Calculated properties

With r²SCAN, we obtain for AgSeTl (#216) a clamped-ion dielectric permittivity ε(∞) of 23.84.
Calculations on BeMg<sub>2</sub>P<sub>2</sub> (#122) with HSE yield a calculated minimum vertical gap between the valence and conduction bands of 0.63 eV and a ρ of 2.50 g/cm3.
Calculations on O<sub>3</sub>Sb<sub>2</sub> (#150) with r2SCAN+rVV10 yield an enthalpy of formation of -1.3 eV/atom. As measured, Sb4O6 (senarmontite, Fd-3m) has a formation enthalpy of -1400 kJ/mol (298 K).
Calculations on Ga<sub>2</sub>S<sub>3</sub> (#59) with HSE yield a calculated minimum vertical gap between the valence and conduction bands of 2.93 eV. In experiments on Ga2S3 (α, monoclinic, Cc), the optical gap is 3.44 eV.
Calculations on CdCo<sub>4</sub>Lu (#216) with r²SCAN yield a calculated E<sub>gap</sub> of 0.0 eV.
With PET-OMAD-S (machine-learned potential), we obtain for zinc-blende BP (F-43m) a calculated Vickers hardness (empirical relation) of 20.18 GPa, a polycrystalline longitudinal sound velocity of 10.60 km/s, an isotropic aggregate V<sub>S</sub> of 6.666 km/s and a θ<sub>D</sub>^el of 967.0 K. Measurements on it find a Knoop hardness of 3200 kgf/mm², or 31.38 GPa (sphalerite) and a Debye temperature of 985 K.
Calculations on BeHgS<sub>2</sub> (#156) with LDA yield an electron band mass of 0.14 m_0.
Calculations on Cu<sub>2</sub>InY (#194) (compare: mixture) with RPBE yield a V<sub>0</sub> (RPBE) of 19.69 Å^3/atom and an E<sub>form</sub> (GGA-RPBE) of -0.316 eV/atom. In experiments on Cu2InY (Fm-3m), the volume is 17.98 Å³/atom (diffraction).